Crystal, Space group, Case, expt., Theory, Remark, Result
YCu3Be2, P6/mmm, spin-orbit: if heavy, -, "phonons alone in r2SCAN, at 300 K", -, "phonon-limited resistivity at 300 K in r2SCAN, with any correction for spin-orbit coupling 16.67 μΩ cm; mean free path of electrons at 300 K in r2SCAN, with any correction for spin-orbit coupling 5.5 nm"
V3MoB4, Pmm2, -, -, DFT-r2SCAN, -, shear modulus 237 GPa; Young's modulus 562 GPa; Poisson ratio 0.19; density 6.51 g/cm³; hydrostatic bulk modulus 298 GPa; universal anisotropy index 0.08
ScAlTa2O8, P2/m, -, -, RS-DDH, -, theoretical smallest direct gap 4.328 eV
Rb4Mg3H10, Cmce, interstitial Mg, -, DD-RSH-CAM, further charges may be stable, transition level above valence band (+2/+1) 4.00 eV; transition level below conduction band (+2/+1) 2.06 eV; transition level above valence band (+1/0) 4.02 eV; transition level below conduction band (+1/0) 2.04 eV
Fe5Co5PtNi, Imm2, -0.5% biaxial strain in the (001) plane, -, DFT-PBEsol, -, "density of states within about 0.4 eV of the Fermi level 0.870 states/eV per atom; spin polarisation near the Fermi level -58.32 %; largest spin moment on one atom 2.878 μB; energy relative to the unstrained cell 0.189 meV/atom; mean in-plane stress, positive in tension -0.521 GPa"
RhPd2Be3, P4/mmm, -, -, DFT-r2SCAN, -, resistivity times mean free path along worst axis 15.8 ×10⁻¹⁶ Ω m²
K3IrO5, P3_121, -, -, DFT-r2SCAN, -, "sizes of spin moments (with spin-orbit coupling, Ir) 0.58 μB"
CaY2Ag2Al7, R-3m, -, -, DFT-r2SCAN, -, width of hyperbolic range 0.00 eV; mean interband ε2 from 800 to 2500 nm 29
CaTa2O(P4O13)(P2O7), C2/m, "N_{O} center, crystallographic position 8j, x/a = 0.09, y/b = 0.38, z/c = 0.97", -, r2SCAN with HSE06 band edges, -, transition level above valence band (+1/0) 0.95 eV; transition level below conduction band (+1/0) 3.87 eV; transition level above valence band (0/-1) 1.81 eV; transition level below conduction band (0/-1) 3.00 eV
perovskite gadolinium chromite, -, -, "optical gap 3.21 eV (from a Tauc plot for a direct gap, at an unstated temperature, by diffuse reflectance, on a powder)", DFT-HSE06, -, theoretical band gap 4.41 eV
AgCoPd2As2, P-4m2, -, -, DFT-PBEsol, doubtful: the cell is unstable against strain in DFT, elastic constant C11 162.5 GPa; elastic constant C12 138.4 GPa; elastic constant C13 123.1 GPa; elastic constant C33 232.8 GPa; elastic constant C44 -99.03 GPa
CoNi5, Amm2, -, -, DFT-r2SCAN, -, nearest neighbours (Co–Co) 2.45 Å; nearest neighbours (Ni–Ni) 2.45 Å
KPdH, Cmcm, "neutral v_{K} center, 36-site supercell", -, optB88-vdW, "doubtful: the moment doesn't fit the electron count, so bands are partly filled on this k-mesh", net spin moment of the cell 0.664 μB; largest spin moment on one atom 0.087 μB
PdO2F5, P1, at a pressure of 0.5 GPa, -, DFT (LDA), -, density of states within about 0.2 eV of the Fermi level 0.607 states/eV per atom
Ta2Ir2GaSb, I-42d, -, -, DFT-r2SCAN, -, largest Pockels coefficient 1.89 pm/V; largest n3r 131 pm/V; largest n3r over the permittivity along the field 5.25 pm/V
cerium scandate (CeScO3), Pnma, -, -, r2SCAN+U, -, energy above hull 0.0 meV/atom; density 5.89 g/cm³